First-principles data

Crystal  Symmetry  Theory  Result  experiment
Fe2 I8 Tc1  C2/m  r²SCAN+U+rVV10  calculated least direct gap 0.80 eV; calculated band gap with spin-orbit coupling 0.58 eV  -
Co2 O12 Y5  P1  HSE06  calculated least direct gap 1.82 eV  -
KBiTi2O6  Pma2  HSE06  calculated least direct gap 4.07 eV  K0.5Bi0.5TiO3 (alloy, P4mm): optical gap = 3.01 eV (ceramic, direct, UV-visible)
Cs1 N2 Ta1  I-42d  HSE06+D3  calculated least direct gap 3.41 eV; calculated band gap with spin-orbit coupling 3.25 eV; density 6.97 g/cm³; energy above competing phases -177 meV/atom  Cs1 N2 Ta1 (Fd-3m): band gap = 2.2 eV (powder, diffuse reflectance)
Rb3 S3 Sc1  C2/m  HSE06  calculated least direct gap 3.66 eV; calculated band gap with spin-orbit coupling 3.61 eV  -
K2 N6 Re2 Th1  C2/m  HSE06  calculated least direct gap 2.59 eV; calculated band gap with spin-orbit coupling 2.23 eV; calculated least direct gap with spin-orbit coupling 2.51 eV  -
C18H22N4O4  P-1  r²SCAN+rVV10  calculated least direct gap 1.99 eV  -
Ba1 F3  Pmmn  r2SCAN  calculated least direct gap 1.99 eV  -
C11H15N3OS  P-1  HSE06  calculated least direct gap 3.73 eV; calculated band gap with spin-orbit coupling 3.73 eV  -
K2 O6 Pu3  C2/m  HSE06  calculated least direct gap 0.20 eV  -
H2 K2 Mn3 O10 V2  C2/m  HSE06  calculated least direct gap 3.31 eV  -
Ag1 Ir1 O4  P-1  HSE06  calculated least direct gap 0.50 eV  -
Ga2S3  I41md  HSE06  calculated least direct gap 3.69 eV  Ga2S3 (Cc): band gap = 3.2 eV
Mg1 O12 P4 V1  C2/c  r²SCAN+U  calculated least direct gap 2.92 eV  -
Mg1 Mn1 O6 V2  Cm  HSE06  calculated least direct gap 3.51 eV  -
C3H6N8  P-1  HSE06  calculated least direct gap 5.29 eV; calculated band gap with spin-orbit coupling 5.27 eV  -
potassium lanthanum hexacyanoferrate(II)  P-31c  r2SCAN  calculated least direct gap 3.83 eV  -
Cd1 O2 P2 Th2  P-4m2  HSE06  calculated least direct gap 0.97 eV  -
(C2H10N2)(C4H2O4)  P-1  HSE06  calculated least direct gap 4.81 eV; calculated band gap with spin-orbit coupling 4.68 eV  -
Cl6 Gd3 N1  P-1  HSE06  calculated least direct gap 4.98 eV  -
KNaNp2Br8  P-1  r²SCAN+rVV10  calculated least direct gap 1.71 eV; calculated band gap with spin-orbit coupling 1.60 eV  -
Ag2 Ga1 In1 Se2 Te2  P1  HSE06  calculated least direct gap 1.07 eV  -
Cs1 Gd1 Te3 Zn1  Cmcm  HSE06  calculated least direct gap 2.15 eV; calculated band gap with spin-orbit coupling 1.87 eV  band gap = 2.12 eV (orthorhombic, approximate)
Am1 Cs2 F6 Rb1  R-3m  HSE06  calculated least direct gap 3.76 eV  -